Simulation summary

r²SCANh predicts that Mg2OsH6 (space group R-3) has a calculated least direct gap of 4.61 eV and a density of 5.57 g/cm³.

r2SCAN predicts that NbMoNi6 (space group Pmm2) has a volume of 12 Å³ per atom.

HSE06 predicts that SrGa2N2 (space group P6_3/mmc) has a calculated least direct gap of 1.83 eV.

PET-OMat, by heating in classical dynamics predicts that CsRuO3 (space group P-6m2) (temperature: 800) has a temperature of its mean structure's first change of symmetry in dynamics under a universal potential of 175 K.

r²SCAN+rVV10, Reuss's bound at 300 K predicts that K2LaClF4 (space group P4/mmm) has a Reuss bulk modulus at 300 K by r2SCAN of 34 GPa.

PBEsol predicts that perovskite KMgF3 (space group Pm-3m) (remark: without LO-TO splitting) has a top optical phonon of 469 cm⁻¹. Measurements on it find a highest zone-centre phonon of 456.7 cm⁻¹ (single crystal, infrared reflectivity at room temperature).

PBEsol predicts that rutile magnesium fluoride (space group P4_2/mnm) (uniaxial [001] strain of +1%) has a mean transverse strain of -0.281 %.

LDA predicts that Nowotny–Juza LiMgAs (pressure: 5 GPa) has a hole mass (harmonic mean over directions) of 0.293 m_e.

G0W0 from HSE06 gives PtTiO4 (space group Cmmm) (start: HSE06) a least direct gap by G0W0 from HSE06 of 1.72 eV and an excess of the least direct gap over the band gap by G0W0 from HSE06 of 0.00 eV.

PBEsol+U+V (U and V by linear response) gives LiFePO4 (space group Cmcm) a band gap by PBEsol+U+V of 4.63 eV.

r²SCAN+rVV10 predicts that NaAg6Te4 (space group I4/mmm) has a mean absorption of a small sphere in water from 700 to 1350 nm of 7.1 μm² per μm³ and a mean absorption of a small sphere in water from 400 to 700 nm of 9.0 μm² per μm³.

SevenNet-0 (machine-learned potential) gives Ti3Sb (space group Pm-3n) a volume of 18 Å³ per atom. Experiment gives it a volume of 17.76 Å³/atom (diffraction).

r2SCAN gives LiSr2AgSb2 (space group Pmmn) an energy of formation of -1.0 eV per atom.

r2SCAN predicts that BiGaO3 (space group Cm) has a density of 8.33 g/cm³, an energy above competing phases of 28 meV/atom and a cohesive energy of 4.40 eV/atom.

r2SCAN predicts that W2Ir3B5 (space group Immm) (non-spin-polarized) has a density of 15.95 g/cm³, a cohesive energy of 6.72 eV/atom and a states at Fermi level of 0.53 per eV per atom.

r2SCAN predicts that IrSn4 (space group I4_1/acd) has a net moment of 0.0 μB per atom.